{"compound": "LiVCl₃", "space_group": "C2/m, #12", "method": "r²SCAN+U+rVV10", "maximum on-site magnetic moment [Bohr magnetons]": 2.48, "saturation magnetization [T]": 0.00, "FM stabilisation energy against the most favourable competing order [meV per magnetic atom]": -25}
{"compound": "Sc3IrC4", "space_group": "C2/m", "method": "r2SCAN", "density ρ [g/cm³]": 6.71, "signed distance to the hull of all other phases (positive above) [meV atom⁻¹]": -23, "cohesive energy of the solid [eV atom⁻¹]": 6.83, "N(EF) [per eV per atom]": 0.17}
{"compound": "PdNiSn₂", "space_group": "P3̄m1, #164", "method": "PET-OMat-S (machine-learned potential)", "lowest Γ-point phonon frequency excluding acoustic modes (imaginary reported as negative) [cm⁻¹]": 127.4}
{"compound": "HfZr3C4", "space_group": "C2/m", "system": "+1.5% biaxial strain in the (010) plane", "method": "RPBE", "remark": "doubtful: the k-mesh, or the interpolation on it, may be too coarse", "density of states within about 0.2 eV of the Fermi energy [states/eV per atom]": 0.150}
{"compound": "Sr₂Au₃Ge₅", "space_group": "Ibam, #72", "method": "PBE", "average volume per atom [Å³/atom]": 22.3}
{"compound": "MnCu₂P₂", "space_group": "P4̄m2, #115", "system": "double counting: fixed, kelvin: 600", "method": "PBEsol+DMFT at 600 K with a fixed double counting", "magnetic-ion contribution to the states at the poorer edge of the DMFT gap (0 if there is no gap or a wide band sets it) [%]": 0.0}
{"compound": "cubic perovskite potassium magnesium hydride", "system": "-0.75% uniaxial strain along [111]", "observed": "unstrained KMgH3 (Pm-3m): volume = 13.04 Å³/atom (diffraction)", "method": "PET-MAD-S 1.6 (machine-learned potential)", "average volume per atom [Å³/atom]": 12.5}
{"compound": "GaBP₂", "space_group": "P4̄m2, #115", "method": "PBEsol", "average volume per atom [Å³/atom]": 15.5}
{"compound": "Mo2ReSi6", "space_group": "Immm", "method": "r2SCAN", "net magnetization [μB/atom]": 0.00}
{"compound": "MgCrO4", "space_group": "I-4", "method": "r²SCAN+U", "density ρ [g/cm³]": 1.70, "signed distance to the hull of all other phases (positive above) [meV atom⁻¹]": 102}
{"compound": "iridium", "observed": "bulk modulus = 362 GPa", "method": "vdW-DF2", "K0 [GPa]": 262}
{"compound": "zinc-blende CdTe", "space_group": "F-43m", "system": "start: HSE06", "observed": "band gap = 1.5 eV (sphalerite, at Γ)", "method": "GW (G₀W₀@HSE06)", "calculated band gap [eV]": 1.91}